bismuth ferrite in C2/c, no. 15
functional: r2SCAN+U
bulk modulus B_0: 118 GPa
experimental value: BiFeO3 (R3c): bulk modulus 100 GPa (powder, synchrotron XRD in a diamond anvil cell at room temperature)

NaHSO4 in P21/c
functional: r2SCAN meta-GGA
bulk modulus B_0: 31 GPa